Computed values

r²SCAN gives monoclinic ScPd₂ [C2/m] an E_form of -0.90 eV atom⁻¹.
r2SCAN+U predicts that orthorhombic RbK₂MoO₄ [Fmm2] has a hole effective mass along [100] of 9.1 m_0, an effective hole mass along the crystallographic c axis of 10 m_0 and a b-axis hole effective mass of 42 m_0.
r2SCAN+U gives CrZrTaO6 [P42nm] a √⟨u²⟩ per Cartesian component for Cr at 0 K of 0.036 angstrom, a √⟨u²⟩ per Cartesian component for Zr at 0 K of 0.035 angstrom, a √⟨u²⟩ per Cartesian component for Ta at 0 K of 0.028 angstrom and a √⟨u²⟩ per Cartesian component for O at 0 K of 0.053 angstrom.
PBEsol+D3(BJ) predicts that rhombohedral Ca₂SeTe [R3m] has a calculated lowest direct band-gap energy E_dir of 2.593 eV.
r²SCAN predicts that monoclinic La₂PtGe₆ [C2/m] has an ω_p of 2.30 eV, a root mean square (RMS) electron velocity on the Fermi surface of 4.56 ×10⁵ m/s, a λ × ρ_0 of 44.9 ×10⁻¹⁶ Ω m², a minimum plasma frequency of 1.36 eV, a highest plasma frequency ω_p in any direction of 2.93 eV and a ρ × λ (best axis) of 28.9 ×10⁻¹⁶ Ω m².
r²SCAN predicts that orthorhombic Zr₄RhC₂ [Cmcm] has an electric field gradient (EFG) V_zz at rhodium nuclei of -14.8 ×10²¹ V/m², a η_Q(Rh) of 0.38, an electric field gradient (EFG) V_zz at carbon nuclei of 0.26 ×10²¹ V/m² and a η_Q(C) of 0.48.
r2SCAN+rVV10 predicts that orthorhombic Ba₂InSbSe₅ [Cmc2₁] has a magnetic moment of 0.00 Bohr magnetons per atom.
r²SCAN gives monoclinic Tb₂Sc₃Si₄ [P2₁/c] an E_form of -0.90 eV atom⁻¹.
r²SCAN gives monoclinic Al₅As₂Sb₃(010) [Cm] (film 4.2 angstroms in thickness) a VBM depth below vacuum of 5.54 eV.
r²SCAN predicts that HfAgZn [P4/nmm] has an E_form of -0.10 eV atom⁻¹.
r²SCAN predicts that triclinic Cs₂Mo₂O₅(HAsO₄)₂·H₂O [P-1] has a Bader partial charge averaged over Cs sites of 0.93 e, a Bader partial charge averaged over Mo sites of 2.79 e, a Bader partial charge averaged over H sites of 0.63 e, a Bader partial charge averaged over As sites of 2.84 e and a Bader partial charge averaged over O sites of -1.12 e.
r2SCAN and r2SCAN+rVV10 predicts that rhombohedral Te₄O₉ [R-3] has an ion-clamped dielectric constant of 4.65, a phonon contribution to the static permittivity of 12.0, an index of refraction of 2.16, a linear birefringence of 0.346, a below-bandgap Fresnel reflectance of 0.134 and an electronic part of the polarisability (α_el) of 23.8 Å³ per formula unit.
r2SCAN with HSE06 band edges gives the point defect S(O) in alpha-GaPO₄ (6c site (0.13, 0.73, 0.8)) an emission linewidth at 300 K for electron capture by the +1 charge state of 0.71 eV.
r²SCAN gives tetragonal Sc₂Ir₃PtSi₄ [P-4m2] a number of 3d electrons per scandium atom in filled states of 1.8, a DOS-weighted average of E − E_F over occupied Sc 3d states of -2.25 eV, a number of 5d electrons per iridium atom in filled states of 8.2, a DOS-weighted average of E − E_F over occupied Ir 5d states of -3.69 eV, a number of 5d electrons per platinum atom in filled states of 8.9 and a DOS-weighted average of E − E_F over occupied Pt 5d states of -4.83 eV.
HSE06 + spin-orbit coupling gives monoclinic Ca₂N₂F [C2/c] an intrinsic conductivity per relaxation time σ/τ at 300 K along the least conductive axis of 1.4 ×10¹⁸ per Ω m s, an intrinsic conductivity per relaxation time σ/τ at 600 K along the least conductive axis of 1.5 ×10¹⁸ per Ω m s and an intrinsic conductivity per relaxation time σ/τ at 900 K along the least conductive axis of 1.5 ×10¹⁸ per Ω m s.
r²SCAN predicts that monoclinic Na₃FeSe₃ [P2₁/c] has a volume of 24.7 Å³/atom. As measured, it has a volume of 24.98 Å³/atom (diffraction).
r²SCAN predicts that La3Co4Si4 [Immm] has a K_0 of 93 GPa.
r²SCAN gives orthorhombic Dy₃Ir₃Ga₈ [Immm] a reflectance at 450 nm of 48 %, a reflectance at 550 nm of 51 %, a reflectance at 633 nm of 49 % and a reflectance at 650 nm of 49 %.
r²SCAN gives rhombohedral YAlCO [R-3m] a K_0 of 164 GPa.
r²SCAN predicts that Gd2GeO5 [C2/c] has a valence-band separation E_v1 − E_v2 within the VBM spin channel of 0.10 eV.
r²SCAN gives Er3FeSi3 [C2/m] a stiffness coefficient c11 of 192 GPa, a stiffness coefficient c12 of 58.1 GPa, a stiffness coefficient c13 of 35.3 GPa, a stiffness coefficient c22 of 186 GPa, a stiffness coefficient c23 of 60.4 GPa and a stiffness coefficient c33 of 202 GPa.
r2SCAN+rVV10 predicts that AuSbSe [Cm] has a calculated band gap in the presence of spin-orbit coupling of 0.00 eV.
PBEsol gives rhombohedral CsCrTe₂ [R3m] (pressurized to 2 GPa) a volume of 29.6 Å³/atom.
r2SCAN+rVV10 predicts that orthorhombic La₃TaO₇ (001) with a cubic Co₂MnSi (110) overlayer has a minimum atom–atom distance between film and substrate of 1.76 angstrom and an interfacial dipole shift of 1.38 eV.